{"formula": "Nb6V2W", "sg": "P-1", "xc": "r²SCAN", "absolute local spin moment on V including SOC [Bohr magnetons]": 1.35}
{"formula": "Ga2TeSe2", "sg": "Cc", "xc": "r²SCAN", "Kurtz–Perry effective second-harmonic generation coefficient d_KP [pm/V]": 25.7, "maximum SHG coefficient d for parallel pump and harmonic polarizations [pm/V]": 49.6, "Miller coefficient [pm/V]": 0.098}
{"formula": "ordered Sr0.5Ca0.5F2", "sg": "Cmcm", "xc": "PBEsol", "E_form [eV atom⁻¹]": -3.81}
{"formula": "Heusler HfPd2Sn", "sg": "Fm-3m", "case": "(110) surface, 6.9 Å film", "xc": "HSE06", "work function Φ [eV]": 4.31}
{"formula": "ZrO2", "sg": "Pca21", "case": "Sb on Zr's site, in the growth that favours it most", "xc": "r2SCAN with HSE06 band edges", "formation energy in the +1 charge state with the Fermi level at the valence band maximum [eV]": -2.20, "formation energy in the 0 charge state with the Fermi level at the valence band maximum [eV]": 1.27, "formation energy in the -1 charge state with the Fermi level at the valence band maximum [eV]": 4.20}
{"formula": "SrSnTe2", "sg": "R-3m", "xc": "HSE06 with spin-orbit coupling", "computed band gap E_g [eV]": 1.48}
{"formula": "AgIn2AsS2", "sg": "I-4m2", "case": "temp. 300 K", "xc": "r2SCAN+rVV10", "median group velocity v_g of the heat carriers in the most thermally resistive direction [km/s]": 1.4, "median lifetime of heat-carrying phonons along the direction of lowest thermal conductivity [ps]": 19}
{"formula": "Y3ScC2Te2", "sg": "P3m1", "xc": "optB88-vdW", "E_form [eV atom⁻¹]": -1.01}
{"formula": "Cu2SiS3", "sg": "Cmc21", "case": "(110) surface, 5.4 Å film", "xc": "PET-OMAD-S (machine-learned potential)", "surface energy γ [J/m²]": 0.38}
{"formula": "NbMoS4", "sg": "P-6m2", "xc": "r2SCAN+rVV10", "net magnetization [Bohr magnetons per atom]": 0.00}
{"formula": "Ti4GeC2Bi", "sg": "P-6m2", "xc": "r²SCAN", "absorptive part ε_2 of the interband dielectric function averaged from 800 to 2500 nm": 31}
{"formula": "Ti2Sn", "sg": "I4/mmm", "xc": "rev-vdW-DF2", "softest optical mode frequency at q = 0 (negative if unstable) [cm^-1]": 176.4}
{"formula": "Mg2GaPN4", "sg": "Pmn21", "case": "Mg-on-Ga antisite defect (MgGa)", "xc": "DD-RSH-CAM", "remark": "further charges may be stable", "(0/−) CTL above the VBM [eV]": 1.16, "(0/−) CTL below the CBM [eV]": 3.75}
{"formula": "MgP4", "sg": "P21/c", "case": "Mg diffusion via vacancies, ion charge: 2, path: the easiest that leads in all three directions", "xc": "r2SCAN on a learned potential's paths", "energy barrier for 3D migration [eV]": 1.89}
{"formula": "theta-CuGa2", "sg": "P4/mmm", "case": "Ni substituting for Cu, 1 in 8", "xc": "OFR2", "remark": "doubtful: it includes the strain energy of another functional's geometry", "energy of substitution [eV]": -0.75}
{"formula": "AlNbO4", "sg": "Pnc2", "case": "+1.6% uniaxial strain along [100]", "xc": "HSE06", "computed direct gap E_g,dir [eV]": 4.967, "E(ε) − E(0) [meV per atom]": 2.675, "applied uniaxial stress (σ > 0 for tension) [GPa]": 5.358}
{"formula": "Y2IrCu2", "sg": "C2/m", "xc": "r²SCAN", "L* value": 78, "a*": 3, "CIE 1976 b* coordinate": 0.00, "C*": 3}
{"formula": "LaZn3As3", "sg": "P63/m", "measured": "LaZn3As3 (Pnma): volume 21.41 Å³/atom (296 K, diffraction)", "xc": "r2SCAN+rVV10", "average volume per atom [Å³/atom]": 24.4}
{"formula": "KB5O6(OH)4·2H2O", "sg": "Aea2", "measured": "refractive index 1.436 (santite, at 589 nm, single value given for orthorhombic crystal)", "xc": "r²SCAN", "refractive index for light polarized along the a axis": 1.503, "n (E ∥ b)": 1.453, "refractive index n_c (E ∥ c)": 1.442}
{"formula": "C3H8O6P2Zn", "sg": "P21/c", "xc": "r2SCAN+rVV10", "shear modulus [GPa]": 13.7, "elastic modulus [GPa]": 35.2, "Poisson ratio (ν)": 0.29, "calculated density [g/cc]": 2.34, "K [GPa]": 24.1, "universal anisotropic index": 1.9}
{"formula": "Ba2MgGa", "sg": "Cmcm", "xc": "r²SCAN", "shear modulus [GPa]": 13.7, "elastic modulus [GPa]": 34.4, "Poisson ratio (ν)": 0.25, "calculated density [g/cc]": 4.35, "K [GPa]": 23.4, "universal anisotropic index": 0.80}
{"formula": "MnB2", "sg": "Immm", "xc": "r²SCAN", "λ_dip (reflectance) [nm]": 700, "reflectance at the dip minimum [%]": 46}
{"formula": "HfO2", "sg": "Pca21", "case": "W substituting for Hf (WHf)", "xc": "r²SCAN", "remark": "some electrons of W_Hf(-4) may be the host's own; some electrons of W_Hf(-6) may be the host's own; W_Hf(-6) may not be converged; the host may rearrange around W_Hf(-6)", "(4−/6−) CTL above the VBM [eV]": 4.98}
{"formula": "Pd3Cu", "sg": "P63/mmc", "case": "(0001) surface, 6.7 Å film", "xc": "LDA", "remark": "doubtful: it includes the strain energy of another functional's geometry", "surface energy γ [J/m²]": 1.81}